Experimental results

[measured] LiVSi2O6 (P21/c, 40 atoms per cell, 113 K, diffraction): unit-cell volume = 409.6 Å³